{"compound": "rhombohedral F6PaTl", "space_group": "R-3m", "method": "DFT (r2SCAN)", "cell volume per atom [A^3/atom]": 18.7}
{"compound": "orthorhombic Ca2PSb2", "space_group": "Immm", "method": "DFT (r2SCAN)", "remark": "without LO-TO splitting", "ω_max(Γ) [cm⁻¹]": 254}
{"compound": "tungsten diselenide (0001) [P63/mmc]/CaMg2Sb2(10-11) [P-3m1] interface", "method": "r2SCAN+rVV10", "ideal work of separation [J/m^2]": 0.33, "shortest distance across the interface [Å]": 2.84, "interface dipole [eV]": 0.03}
{"compound": "tetragonal ordered In0.5Al0.5N", "space_group": "I-42d", "system": "native nitrogen interstitial", "method": "r2SCAN with HSE06 band edges", "remark": "further charges may be stable", "zero-phonon line (ZPL) for electron capture at q = +2 [eV]": 1.78, "Franck–Condon relaxation energy on electron trapping by the +2 charge state [eV]": 0.70, "⟨ħω⟩ (e⁻ capture, initial q = +2) [meV]": 125, "Huang–Rhys factor (lower bound) for electron capture in the +2 charge state": 5.6, "classical ΔEb for nonradiative electron capture at charge +2 [eV]": 0.41, "emission peak energy for radiative electron capture in charge state +2 [eV]": 1.08}
{"compound": "orthorhombic BeTe2Zn", "space_group": "Pmc21", "system": "(010)-oriented surface, 7.1 Å slab", "method": "HSE03", "computed minimum direct band gap [eV]": 2.738}
{"compound": "Ca2MgSn9", "space_group": "P4/mmm", "method": "DFT (r2SCAN)", "unscreened Drude plasma energy [eV]": 5.08, "lowest plasmon frequency [eV]": 13.16, "quasi-static Q_LSPR (−ε1/ε2) at 633 nm": 1.8, "solar absorptance at zero transmittance [%]": 16, "light transmittance τv of a 10 nm layer [%]": 18, "hyperbolic window width [eV]": 0.00}
{"compound": "Sr3Cu4", "space_group": "Cmcm", "method": "DFT (r2SCAN)", "CIELAB lightness L*": 83, "color coordinate a*": -1, "color parameter b*": 7, "CIE 1976 a,b chroma": 7}
{"compound": "orthorhombic Ba2CaN4W", "space_group": "Fddd", "system": "(101)-oriented surface, terminated by Ba over Ca, from the bulk band edges", "method": "hybrid DFT (HSE06)", "conduction band minimum below the vacuum level [eV]": -0.48}
{"compound": "rhombohedral MgPd4Sc2Y", "space_group": "R-3m", "method": "DFT (r2SCAN)", "absorptive part of the interband relative permittivity at 0.5 eV": 72, "absorptive part of the interband relative permittivity at 0.75 eV": 42, "absorptive part of the interband relative permittivity at 1 eV": 18, "absorptive part of the interband relative permittivity at 1.25 eV": 13, "absorptive part of the interband relative permittivity at 1.5 eV": 8.3, "absorptive part of the interband relative permittivity at 2 eV": 6.0}
{"compound": "hexagonal Hf3Sn", "space_group": "P63/mmc", "method": "DFT (r2SCAN)", "unscreened Drude plasma energy [eV]": 3.21, "smallest principal Drude plasma energy ħω_p [eV]": 2.91, "lowest plasmon frequency [eV]": 17.43, "quasi-static Q_LSPR (−ε1/ε2) at 633 nm": 0.10, "solar absorptance at zero transmittance [%]": 42, "light transmittance τv of a 10 nm layer [%]": 26}
{"compound": "monoclinic Hf2S6Te", "space_group": "C2/m", "system": "free carriers (electrons)", "method": "HSE06 with spin–orbit coupling", "S at carrier concentration 1e+18 cm⁻³ and T = 300 K [μV K⁻¹]": -516, "S at carrier concentration 1e+19 cm⁻³ and T = 300 K [μV K⁻¹]": -318, "S at carrier concentration 1e+20 cm⁻³ and T = 300 K [μV K⁻¹]": -126, "S at carrier concentration 1e+21 cm⁻³ and T = 300 K [μV K⁻¹]": -43}
{"compound": "interface between amorphous Pr0.9Sc0.1O1.5 and molybdenum disulfide monolayer", "method": "dielectric-dependent PBE0", "remark": "a learned potential made the glass; this method failed its lab check; 4f levels left out", "computed band-gap energy of the gate insulator [eV]": 4.958}
{"compound": "rhombohedral CoLa2Zn16", "space_group": "R3m", "method": "DFT (r2SCAN)", "shortest Co–Zn distance [Å]": 2.54, "Zn–Zn nearest-neighbor distance [Å]": 2.55, "shortest La–Co distance [Å]": 3.13, "shortest La–Zn distance [Å]": 3.17}
{"compound": "PbSb2O6-type O6Sb2Sr", "system": "(0001)-oriented surface", "method": "DFT (r2SCAN)", "remark": "may be polar", "E_surf [J/m^2]": 2.20}
{"compound": "Ca2PdF6", "space_group": "P42/mnm", "method": "DFT (r2SCAN)", "elastic stiffness constant C11 [GPa]": 79.5, "elastic stiffness constant C12 [GPa]": 70.3, "elastic stiffness constant C13 [GPa]": 64.7, "elastic stiffness constant C33 [GPa]": 147, "elastic stiffness constant C44 [GPa]": 21.1, "elastic stiffness constant C66 [GPa]": 69.4}
{"compound": "hexagonal AsNa3", "space_group": "P63/mmc", "method": "DFT (r2SCAN)", "cell volume per atom [A^3/atom]": 24.7, "lab value": "volume = 25.17 Å³/atom (diffraction)"}